γ-C2S (space group Pnma, #62) | r2SCAN+rVV10 | bulk modulus 102 GPa [expt.: Ca2SiO4 (P21/c): bulk modulus 103 GPa (powder)]
Bi₂Ge₂MgPt₇ (space group I4/mmm, #139) | r2SCAN | mean Bader charge (Mg) 1.67 e | mean Bader charge (Pt) -0.64 e | mean Bader charge (Ge) 0.70 e | mean Bader charge (Bi) 0.71 e
AsBiCd₂Rb₂ (space group P4mm, #99) | LAK (remark: doubtful: it includes the strain energy of another functional's geometry) | formation energy -0.4 eV/atom
ordered Sc₀.₈₇₅Al₀.₁₂₅N (space group P2/m, #10) | HSEsol | calculated widest gap near the Fermi level 1.014 eV | calculated gap between filled and empty levels 1.014 eV
Ni2MnF6 (space group P-31m) | r2SCAN+U shifted to the HSE06 gap | onset of direct absorption at 1 per μm 5.26 eV | calculated onset above band gap 0.17 eV | onset of direct absorption at 10 per μm 5.39 eV | direct absorption at 589 nm 0.00 per μm | efficiency of an ideal solar cell 0.5 μm thick by direct absorption 0.0 %
GaNiPdTi (space group F4̄3m, #216) | PBEsol | bulk modulus 180 GPa
calcia (space group P6₃/mmc, #194) | HSE06 | calculated smallest direct gap 5.139 eV [expt.: CaO (phase not stated): smallest direct gap 6.93 eV (85 K, from exciton states)]
ordered PtSe₁.₂Te₀.₈ (space group P3m1, #156) | rVV10 | lowest optical phonon at the zone centre (negative if imaginary) 20.32 cm⁻¹
O₅UV (space group Pbcm, #57) | r2SCAN+U | electrons per atom (filled shells, U 6d) 1.5 | band centre from the valence band top (filled shells, U 6d) -4.13 eV | electrons per atom (filled shells, U 5f) 2.5 | band centre from the valence band top (filled shells, U 5f) -1.71 eV | electrons per atom (filled shells, V 3d) 2.8 | band centre from the valence band top (filled shells, V 3d) -4.30 eV
HNi₃Pd (space group Pm3̄m, #221), double counting: fixed, kelvin: 600 | PBEsol+DMFT at 600 K with a fixed double counting | magnetic ions' share of the states at the poorer edge of the gap by DMFT, taken as 0 if there is no gap or a wide band sets it 0.00 %
Mo₈P₅ (space group Pm, #6) | r2SCAN | states at the Fermi level 0.54 per eV per atom
Mn2Fe3Ga3 (space group Pmmm) | r2SCAN | elastic constant (C44) 102 GPa | elastic constant (C55) 73.3 GPa | elastic constant (C66) 111 GPa
Cu2HgSiSe4 (space group Pmn21), N on Se's site, site 2a at 0 0.29 0.84, in the growth that favours it most | r2SCAN with HSE06 band edges | formation energy with Fermi level at valence band top (charge 0) 3.31 eV | formation energy with Fermi level at valence band top (charge -1) 3.35 eV
rhenium hexachloride (space group P3̄1m, #162), (0001) biaxial strain, ε = -1% | PBEsol+SOC | magnetic moment 0.1 μB/atom
K₂Pd₂Sn (space group Immm, #71), spin-orbit: if heavy | the Boltzmann equation for a metal (r2SCAN, scaled by Ziman's formula, with PBEsol's spin-orbit correction) | phonon-limited resistivity at 77 K by Ziman's formula in r2SCAN, with any correction for spin-orbit coupling 6.47 μΩ cm
BaCl₃In (space group P2₁/m, #11) | HSE06 | calculated band gap 4.0 eV
Cu₅Ga₂Y (space group Immm, #71) | r2SCAN | states at the Fermi level per eV per atom of its element (Y 4d) 0.70 | states at the Fermi level per eV per atom of its element (Cu 3d) 0.11 | states at the Fermi level per eV per atom of its element (Ga 4s) 0.056 | states at the Fermi level per eV per atom of its element (Ga 4p) 0.52
B₇NiSc₃ (space group Cmcm, #63) | r2SCAN | states at the Fermi level per eV per atom of its element (Sc 3d) 0.53 | states at the Fermi level per eV per atom of its element (Ni 3d) 0.60 | states at the Fermi level per eV per atom of its element (B 2p) 0.14
ordered CaZn₂STe₀.₅Se₁.₅ (space group C2, #5) | r2SCAN | lowest optical phonon at the zone centre (negative if imaginary) 51.48 cm⁻¹ | mean electronic relative permittivity 5.468 | long-wavelength refractive index (mean over directions) 2.338
BiNi₃ (space group I4/mmm, #139) | OFR2 | volume 13 Å³/atom
Mo₁₀Ta (space group C2/m, #12) | r2SCAN | permittivity at 633 nm (ε1) -0.95 | permittivity at 633 nm (ε2) 31
InLa₂Zn₃ (space group Fmmm, #69) | r2SCAN | electrons per atom (filled shells, La 5d) 2.5 | band centre from the Fermi level (filled shells, La 5d) -1.76 eV | electrons per atom (filled shells, La 4f) 0.1 | band centre from the Fermi level (filled shells, La 4f) -1.11 eV | electrons per atom (filled shells, Zn 3d) 9.9 | band centre from the Fermi level (filled shells, Zn 3d) -7.20 eV
Cl₆Ra₂V (space group P2₁/c, #14) | r2SCAN+U+rVV10 | energy above hull 0.0 meV/atom | density 5.01 g/cm³ | formation energy with spin-orbit coupling -2.471 eV/atom
ordered Cs₀.₂₅Rb₀.₂₅Na₀.₅I (space group P2/m, #10) | r2SCAN+rVV10 | quadrupole coupling size (Rb) 8.50 MHz | highest NQR line (Rb) 4.28 MHz
CoCuNi₂ (space group I4/mmm, #139) | PBEsol | density of states within about 0.2 eV of the Fermi level 1.132 states/eV per atom | mean Fermi velocity 2.539 10⁵ m/s | spin polarisation near the Fermi level -70.49 % | largest spin moment on one atom 1.657 μB
CrHfNSe₂ (space group P3̄m1, #164) | r2SCAN+rVV10 (remark: the magnetic order is undecided) | largest atomic moment 2.91 μB | magnetisation 0.40 T | lead of parallel spins over the best other order 0.0 meV per magnetic atom
CsHI₆ (space group P1̄, #2) | r2SCAN+rVV10 | nearest neighbours (H–I) 1.91 Å | nearest neighbours (I–I) 2.84 Å | nearest neighbours (Cs–I) 3.85 Å
Be₇N₉OP₃ (space group Pmc2₁, #26) | HSE06 | calculated least direct gap 6.69 eV
TlBaNpS4 (space group I4mm) | r2SCAN+rVV10 | field gradient Vzz (Tl) -9.40 ×10²¹ V/m² | field gradient's asymmetry (Tl) 0.01 | field gradient Vzz (Ba) -5.44 ×10²¹ V/m² | field gradient's asymmetry (Ba) 0.02 | quadrupole coupling size (Ba) 31.1 MHz | highest NQR line (Ba) 15.5 MHz
AsTe3 (space group R-3m), (11-26) surface | r2SCAN+rVV10 | surface energy 0.2 J/m2
KGeAs (space group P63mc) | r2SCAN+rVV10 shifted to the HSE06 gap | refractive index at long wavelengths 3.05 | electronic permittivity 9.29 | refractive index at 589 nm 3.68 | birefringence at long wavelengths 0.413 | birefringence at 589 nm 1.058 | onset of direct absorption at 1 per μm 1.23 eV
LaScO₃(100)/YScO₃(001) stack | r2SCAN+rVV10 with HSE06 band edges | valence offset (film less substrate) -0.261 eV | conduction offset (film less substrate) -0.725 eV